Experimental results

CuTe (Pmmn, Z = 2) | measured | unit-cell volume 89.37 Å³, or 22.34 Å³ per atom
MoS2 (P63/mmc, Z = 2, powder XRD) | measured | unit-cell volume 106.3 Å³, or 17.72 Å³ per atom
NiCr2O4 (spinel, Fd-3m, 56 atoms per cell, quenched from 1300 C) | measured | unit-cell volume 577.6 Å³, or 10.31 Å³ per atom
ThN (Fm-3m, Z = 4, X-ray diffraction) | measured | unit-cell volume 137.9 Å³, or 17.24 Å³ per atom